DFT results

We ran r²SCAN+rVV10 with HSE06 band edges on an Al_Se center in orthorhombic AlAuSe2 in Ibam, #72 and found that its N_unpaired (q = +1) is 0.00, its N_unpaired (q = 0) is 1, its N_unpaired (q = -2) is 1 and its N_unpaired (q = -3) is 0.00.
When scheelite-type AsLuO4 (same cell size and shape as LuVO4) is calculated with HSE06, the mean nearest-neighbor separation is 1.805 Å and the ⟨dNN⟩ (As site, 4-fold coordination) is 1.703 Å.
We ran r2SCAN on monoclinic Li2Cr2O7·2H2O in C2/c, #15 and found that its principal EFG component Vzz at the Cr site is 3.78 ×10²¹ V/m², its (Vxx − Vyy)/Vzz at the Cr site is 0.39, its unsigned quadrupole coupling constant (QCC) of Cr is 13.7 MHz and its position of the highest-frequency peak in the chromium NQR spectrum is 7.02 MHz.
We ran rev-vdW-DF2 on Hf2ZnGa in P4/mmm and found that its density of states within about 0.2 eV of the Fermi energy is 0.734 states/eV per atom and its average vF is 3.642 10⁵ m/s.
When triclinic Br8Ce2Fr in P-1, #2 is calculated with r²SCAN+U, the avg. Bader vol. (Fr) is 46.2 Å³, the avg. Bader vol. (Ce) is 19.6 Å³ and the avg. Bader vol. (Br) is 39.9 Å³.
We ran r2SCAN on antiperovskite CSc3Sn and found that its first moment of the normalized scandium partial phonon density of states is 220 cm⁻¹, its first moment of the normalized tin partial phonon density of states is 116 cm⁻¹ and its first moment of the normalized carbon partial phonon density of states is 501 cm⁻¹.
As measured, DyFeO3 (Pnma) has a band gap of 2.1 eV (nanostructure). We ran r²SCAN+rVV10 on perovskite DyFeO3 (remark: 4f levels left out) and found that its theoretical smallest valence-to-conduction band separation at the same k-point is 1.62 eV.
We ran r²SCAN+rVV10 with HSE06 band edges on an orthorhombic ScAlN2(010) [wurtzite (10-10)]/rhombohedral MgAl2Se4(0001) heterostructure and found that its valence band discontinuity ΔEv (positive if higher in ScAlN2) is 0.817 eV and its conduction band discontinuity ΔEc (positive if higher in ScAlN2) is 3.07 eV.